LaCu2InGe in P4/nmm / PBEsol (remark: without LO-TO splitting) / ω_max(Γ): 238 cm^-1
MgCdHgTe3 in C2221 / SG4 (remark: without LO-TO splitting) / ω_max(Γ): 254 cm^-1
LiNbO3-type MgO3Ti in R3c, No. 161, -1.5% uniaxial deformation along [0001] / r2SCAN (remark: without LO-TO splitting) / ω_max(Γ): 796 cm^-1 [experimental value: unstrained MgO3Ti (R-3): highest zone-centre phonon 714 cm⁻¹ (powder, 293 K, Raman spectroscopy)]
tetragonal AlLiO4Zn2 in I-42m, No. 121 / PBEsol (remark: without LO-TO splitting) / ω_max(Γ): 693 cm^-1
orthorhombic BiCs2O8PW in Ibca, No. 73 / r2SCAN (remark: without LO-TO splitting) / ω_max(Γ): 1106 cm^-1
tetragonal MgPdZn2 in P4/mmm, No. 123 / r2SCAN (remark: without LO-TO splitting) / ω_max(Γ): 293 cm^-1
orthorhombic HfPd5 in Cmmm, No. 65, at the lattice parameters of VPd5 / SevenNet-l3i5 (machine-learned potential) (remark: without LO-TO splitting) / ω_max(Γ): 219 cm^-1
isokite (CaFMgO4P), +1.12% shear, axes [100] and [010] / r2SCAN (remark: without LO-TO splitting) / ω_max(Γ): 1067 cm^-1